First-principles data

orthorhombic BaTeS in #63 by DFT-PBE => ρ 4.84 g/cc, energy above the lowest-energy combination of other phases 88 meV/atom, cohesive energy per atom 3.79 eV/atom
rhombohedral lithium nickel gallium germanide (Li4Ni3GaGe2) in #160, compare: mixture by RPBE against the same mixture => RPBE energy relative to the mixture of competing phases 22 meV/atom
cubic intermetallic MgIr4Al3 in #229 by DFT-PBEsol => atomic volume 13.5 Å³ per atom
tetragonal intermetallic Na3TiPt2 in #123 by r2SCAN, from the optical spectrum => Drude plasma energy ħω_p 4.29 eV
orthorhombic ZrI2 (zirconium(II) iodide) in #31 by r2SCAN+D3 => ρ 5.93 g/cc, energy above the lowest-energy combination of other phases -51 meV/atom
tetragonal cerium thorium oxide (CeTh2O6) in #139 by DFT (r2SCAN) => ρ 9.07 g/cc, energy above the lowest-energy combination of other phases 7 meV/atom, cohesive energy per atom 7.68 eV/atom
W2MnB2 in P4/mbm by DFT (r2SCAN) => ρ 13.91 g/cc, energy above the lowest-energy combination of other phases -55 meV/atom, cohesive energy per atom 6.74 eV/atom, electronic DOS g(E_F) 0.33 per eV per atom
wurtzite boron nitride by SCAN => atomic volume 5.9 Å³ per atom [measured: BN (F-43m): volume 5.91 Å³/atom (diffraction)]
monoclinic LuTaO4 (lutetium orthotantalate) in #4 by r2SCAN, of the electrons alone, at long wavelengths => RI 2.204, optical anisotropy Δn 0.122
alpha-titanium in #194, +0.8% biaxial strain parallel to (0001) by DFT (r2SCAN) => lowest optical-branch frequency at the BZ center (negative for an imaginary mode) 149.9 cm⁻¹
orthorhombic lanthanum uranium selenide (LaUSe5) in #59 by DFT (r2SCAN) => maximum magnetic moment on an individual atom 1.97 μ_B, magnetization 0.00 T, absolute DOS spin polarization at E_F 0.0 %, magnetic energy difference ΔE = E_other − E_FM (lowest-energy other order) -47 meV per magnetic atom
hexagonal scandium iron germanide (ScFeGe) in #189 by DFT (r2SCAN) => charge-current spin polarization P_j (majority spin positive) 0.0 %, minimum plasma energy ħω_p over all directions 0.49 eV, largest principal plasma frequency 0.76 eV, ρλ figure of merit 164.9 10⁻¹⁶ Ω m², best-axis resistivity scaling figure of merit ρ_0 × λ 109.0 10⁻¹⁶ Ω m², ρ_0λ along the worst transport axis 221.7 10⁻¹⁶ Ω m²